H2CNO (P21/c, Z = 4, 100 K, diffraction) was studied experimentally, and its conventional cell volume equals 179.3 Å³.